Computed values

orthorhombic InTm$_{3}$S$_{6}$ (Pnnm); r²SCAN (remark: 4f levels left out); distance to the convex hull 33 meV per atom; D$_{calc}$ 6.56 g cm⁻³
triclinic WMgLu$_{2}$O$_{6}$ (P1); r²SCAN+U; distance to the convex hull 152 meV per atom; D$_{calc}$ 9.19 g cm⁻³
monoclinic Ni$_{3}$TaMg$_{2}$Sb$_{3}$ (Cc); r²SCAN; distance to the convex hull 0.0 meV per atom; cohesive energy 4.13 eV per atom; D$_{calc}$ 7.90 g cm⁻³; spin-orbit-corrected formation energy per atom -0.462 eV per atom
triclinic TiNiO$_{3}$ (P1); r²SCAN+U; distance to the convex hull 16 meV per atom; D$_{calc}$ 5.07 g cm⁻³ [expt.: TiNiO3 (hexagonal, R-3): density 5 g/cm³ (298 K)]
orthorhombic CdSbCl (Ima2); r²SCAN+rVV10; distance to the convex hull 74 meV per atom; cohesive energy 2.48 eV per atom; D$_{calc}$ 5.24 g cm⁻³; spin-orbit-corrected formation energy per atom -0.665 eV per atom
triclinic C$_{14}$H$_{14}$N$_{4}$O$_{6}$ (P-1); r²SCAN+rVV10; distance to the convex hull 183 meV per atom; cohesive energy 5.04 eV per atom; D$_{calc}$ 1.71 g cm⁻³
Rb4TiO4 (P-1); r²SCAN; distance to the convex hull 0.0 meV per atom; cohesive energy 4.33 eV per atom; D$_{calc}$ 3.91 g cm⁻³
orthorhombic BiAg$_{2}$SbSe$_{4}$ (Imma); r²SCAN; distance to the convex hull 18 meV per atom; cohesive energy 2.85 eV per atom; D$_{calc}$ 7.34 g cm⁻³; spin-orbit-corrected formation energy per atom -0.227 eV per atom
LiGd2AsS2 (Immm); r²SCAN; distance to the convex hull 48 meV per atom; cohesive energy 4.98 eV per atom; D$_{calc}$ 5.43 g cm⁻³
monoclinic Pb$_{3}$SBr$_{4}$ (P2$_{1}$/m); r²SCAN+rVV10; distance to the convex hull 0.0 meV per atom; cohesive energy 3.25 eV per atom; D$_{calc}$ 6.50 g cm⁻³; spin-orbit-corrected formation energy per atom -0.865 eV per atom
LaTiO3Br (C2/m); r²SCAN; distance to the convex hull 23 meV per atom; cohesive energy 6.37 eV per atom; D$_{calc}$ 4.96 g cm⁻³
tetragonal Mn$_{3}$K$_{4}$Cl$_{10}$ (I4/mmm); r²SCAN+U+rVV10; distance to the convex hull 21 meV per atom; D$_{calc}$ 2.54 g cm⁻³
monoclinic InAuS (P2$_{1}$/c); r²SCAN; distance to the convex hull 42 meV per atom; cohesive energy 3.37 eV per atom; D$_{calc}$ 8.22 g cm⁻³; spin-orbit-corrected formation energy per atom -0.448 eV per atom
Pr3WO6(BO3) (P63); r²SCAN (remark: 4f levels left out); distance to the convex hull 0.0 meV per atom; D$_{calc}$ 6.80 g cm⁻³; spin-orbit-corrected formation energy per atom -3.233 eV per atom
orthorhombic EuI$_{2}$ (Pbca); r²SCAN+rVV10; distance to the convex hull 6 meV per atom; cohesive energy 3.62 eV per atom; D$_{calc}$ 5.67 g cm⁻³; spin-orbit-corrected formation energy per atom -1.826 eV per atom [expt.: density 5.503 g/cm³ (orthorhombic); EuI2 (P21/c): formation enthalpy -574.6 kJ/mol (298 K, Knudsen effusion)]
cubic CuBa$_{4}$ (Pm-3m); r²SCAN; distance to the convex hull 57 meV per atom; cohesive energy 2.37 eV per atom; D$_{calc}$ 3.66 g cm⁻³
tetragonal KHCl$_{2}$ (I4/mcm); r²SCAN+rVV10; distance to the convex hull 0.0 meV per atom; cohesive energy 2.97 eV per atom; D$_{calc}$ 2.04 g cm⁻³
monoclinic C$_{12}$H$_{8}$CuN$_{10}$ (P2$_{1}$/c); r²SCAN+rVV10; distance to the convex hull 310 meV per atom; cohesive energy 5.11 eV per atom; D$_{calc}$ 1.74 g cm⁻³
monoclinic URb$_{2}$I$_{4}$Br$_{2}$ (C2/m); r²SCAN+U; distance to the convex hull 19 meV per atom; D$_{calc}$ 4.58 g cm⁻³
orthorhombic HgNdCsSe$_{3}$ (Cmcm); r²SCAN+rVV10 (remark: 4f levels left out); distance to the convex hull 0.0 meV per atom; D$_{calc}$ 6.15 g cm⁻³; spin-orbit-corrected formation energy per atom -1.462 eV per atom [expt.: density 6.219 g/cm³ (orthorhombic, 153 K, calculated from X-ray cell)]
RbTl2PuCl6 (P21/c); r²SCAN+U; distance to the convex hull 27 meV per atom; D$_{calc}$ 4.65 g cm⁻³
rhombohedral ordered GeTe$_{0.5}$Se$_{0.5}$ (R-3m); r²SCAN; distance to the convex hull 97 meV per atom; cohesive energy 3.19 eV per atom; D$_{calc}$ 5.99 g cm⁻³; spin-orbit-corrected formation energy per atom -0.049 eV per atom
monoclinic PaGa$_{2}$TlCl$_{8}$ (P2/m); r²SCAN+rVV10; distance to the convex hull 136 meV per atom; cohesive energy 3.67 eV per atom; D$_{calc}$ 3.85 g cm⁻³; spin-orbit-corrected formation energy per atom -1.513 eV per atom
Ba$_3$F$_{10}$Th (#63); r²SCAN; distance to the convex hull 0.0 meV per atom; cohesive energy 5.79 eV per atom; D$_{calc}$ 5.76 g cm⁻³; spin-orbit-corrected formation energy per atom -4.298 eV per atom
monoclinic VRb$_{3}$O$_{3}$S (P2$_{1}$/m); r²SCAN; distance to the convex hull 0.0 meV per atom; cohesive energy 4.46 eV per atom; D$_{calc}$ 3.51 g cm⁻³
monoclinic ZrCsSe$_{2}$F (P2$_{1}$/m); r²SCAN+rVV10; distance to the convex hull 0.0 meV per atom; cohesive energy 4.87 eV per atom; D$_{calc}$ 4.72 g cm⁻³
monoclinic C$_{19}$H$_{13}$N (C2/c); r²SCAN+rVV10; distance to the convex hull 174 meV per atom; cohesive energy 5.47 eV per atom; D$_{calc}$ 1.41 g cm⁻³
orthorhombic Ag$_{2}$DyTbTe$_{4}$ (Cmm2); r²SCAN+rVV10 (remark: 4f levels left out); distance to the convex hull 0.0 meV per atom; D$_{calc}$ 7.46 g cm⁻³; spin-orbit-corrected formation energy per atom -1.067 eV per atom
trigonal Hg$_{3}$Rb$_{6}$F$_{14}$ (P3); r²SCAN; distance to the convex hull 62 meV per atom; cohesive energy 2.97 eV per atom; D$_{calc}$ 4.49 g cm⁻³; spin-orbit-corrected formation energy per atom -2.181 eV per atom
monoclinic LaNaBr$_{4}$ (P2/c); r²SCAN+rVV10; distance to the convex hull 77 meV per atom; cohesive energy 3.94 eV per atom; D$_{calc}$ 3.97 g cm⁻³
rhombohedral MgAg$_{2}$CaCl$_{6}$ (R3); r²SCAN; distance to the convex hull 21 meV per atom; cohesive energy 3.44 eV per atom; D$_{calc}$ 3.44 g cm⁻³
monoclinic ScK$_{2}$CsF$_{6}$ (P2$_{1}$/c); r²SCAN; distance to the convex hull 40 meV per atom; cohesive energy 4.71 eV per atom; D$_{calc}$ 3.21 g cm⁻³